hexagonal Zn3Cu2Ca [P6/mmm] by r2SCAN-L => density of states within about 0.4 eV of the Fermi level 0.437 states/eV per atom
brannerite-type magnesium metavanadate, substitutional nitrogen impurity at the oxygen site, most favourable growth environment for this defect, position 4i, (x, y, z) = (0.31, 0, 0.44) by r2SCAN with HSE06 band edges => formation energy with Fermi level at valence band top (charge +3) -1.14 eV, formation energy with Fermi level at valence band top (charge +2) 0.53 eV, formation energy with Fermi level at valence band top (charge 0) 4.46 eV, formation energy with Fermi level at valence band top (charge -1) 6.37 eV
orthorhombic technetium tribromide (TcBr3) [Pmmn] by r2SCAN+rVV10 => volume 27 Å³ per atom [measured: volume 26.39 Å³/atom (149 K, diffraction)]
Ag2O (100) [Pn-3m] on Ag3PS4 (100) [Pmn2_1] by r2SCAN+rVV10 => shortest distance across 2.14 Å
I-copper tungsten sulfide, conduction electrons by r2SCAN + SOC => highest power factor over relaxation time (300 K) 7.7 ×10¹⁰ W/(m K² s), highest power factor over relaxation time (600 K) 20 ×10¹⁰ W/(m K² s), highest power factor over relaxation time (900 K) 25 ×10¹⁰ W/(m K² s)
pyrite-type SiN2, (001) biaxial strain, ε = -1.2% by r2SCAN => volume 7 Å³ per atom
54.9Al2O3–13.3Y2O3–23ZrO2–8.8La2O3 glass (mol%) by r2SCAN+rVV10 (remark: a learned potential made the glass) => harmonic heat capacity (500 K) 0.680 J/(g K), harmonic heat capacity (600 K) 0.710 J/(g K)
BaTm2NiO5 [Immm] by r2SCAN+U => formation energy -3.2 eV per atom
tetragonal actinium oxychloride (AcOCl) [P4/nmm], calculated at 300 K by r2SCAN => median speed (heat carriers along the worst direction) 1.4 km/s, median lifetime (heat carriers along the worst direction) 14 ps
tetragonal Pt2Mg4Y [P4_2/mnm] by r2SCAN => states at the Fermi level per eV per atom of its element (Y 4d) 1.29, states at the Fermi level per eV per atom of its element (Pt 5d) 0.16
cubic Al3GaSb4 [P-43m] by r2SCAN and r2SCAN+rVV10 => electronic permittivity 11.2, ionic permittivity 1.28, refractive index 3.35, birefringence 0.000, reflectance below the gap 0.291, electronic polarisability 42.8 Å³ per formula unit
monoclinic C20H10F2N2O2 [P2_1/c] by r2SCAN+rVV10 => quadrupole coupling size (N) 3.18 MHz, highest NQR line (N) 2.78 MHz, field gradient Vzz (F) 27.3 ×10²¹ V/m², field gradient's asymmetry (F) 0.13
monoclinic Ag2ThBa2Se5(100) surface [C2/m], 19.0-Å-thick slab by HSE06 => surface energy 0.5 J/m²
YCo2Si2 [I4/mmm], (100) surface, 5.7 Å film by r2SCAN => work function 4.2 eV
LaMg3Al8 [P3m1] by r2SCAN => bulk modulus 68 GPa
tetragonal Pt9Fe2Li [P4/mmm] by r2SCAN => formation energy -0.3 eV per atom
zircon-type scandium vanadate [I4_1/amd], substitutional zirconium impurity at the scandium site by HSE06 (remark: further charges may be stable) => zero phonon line (hole capture at charge 0) 3.52 eV, relaxation energy (hole capture at charge 0) 1.19 eV, mean phonon energy (hole capture at charge 0) 89 meV, lower bound on the Huang Rhys factor (hole capture at charge 0) 13.3, classical barrier to nonradiative capture (hole capture at charge 0) 1.13 eV, emission peak if radiative (hole capture at charge 0) 2.33 eV
monoclinic Cu2Li2TeO6(001) surface [C2/m], outermost layer a half-occupied layer of Li, subsurface 2 O, pattern: 1 of 2 that end so, from the bulk band edges by r2SCAN => surface ionization energy 4.3 eV
tetragonal Ga5CuZr [P4/mmm] by r2SCAN => plasma frequency 6.06 eV, rms Fermi velocity 8.54 ×10⁵ m/s, resistivity times mean free path 12.2 ×10⁻¹⁶ Ω m², lowest plasma frequency 5.34 eV, highest plasma frequency 6.38 eV, resistivity times mean free path along best axis 11.6 ×10⁻¹⁶ Ω m²
trigonal MoTaCN [P3m1], P3m1 ordered phase, 6% dissimilar pairs by PBEsol => volume 11 Å³ per atom
stannite copper zinc silicon sulfide [I-42m], interstitial hydrogen, optimal growth conditions for forming the defect by r2SCAN with HSE06 band edges => formation energy with Fermi level at valence band top (charge +1) 0.99 eV, formation energy with Fermi level at valence band top (charge 0) 2.52 eV, formation energy with Fermi level at valence band top (charge -1) 3.34 eV
orthorhombic NiBaC2 [Amm2] by r2SCAN + SOC (remark: The undoped crystal's own electrons and holes change the coefficient by 10 μV/K or more up to 10¹⁸ per cm³ at 300 K, up to 10²⁰ at 600 K and up to 10²⁰ at 900 K, and the second set's often at heavier doping and lower temperature too. Those values, of which some even have their sign reversed, hang on the gap, and on giving electrons and holes the same relaxation time. r2SCAN usually makes a gap too narrow. HSE06 gives these bands a gap of 0.77 eV) => undoped Seebeck coefficient with scattering by density of states (300 K) 290 μV/K, undoped Seebeck coefficient with scattering by density of states (600 K) 83 μV/K, undoped Seebeck coefficient with scattering by density of states (900 K) 1 μV/K
rhombohedral scandium carbodiimide (Sc2(CN2)3) [R-3c] by r2SCAN shifted to the HSE06 gap => refractive index at long wavelengths 2.05, electronic permittivity 4.20, refractive index at 589 nm 2.13, birefringence at long wavelengths 0.724, birefringence at 589 nm 0.812, Abbe number 18
rhombohedral InAsTe3 [R3m] by DD-r2SCANH with spin-orbit coupling => computed band gap 0.8 eV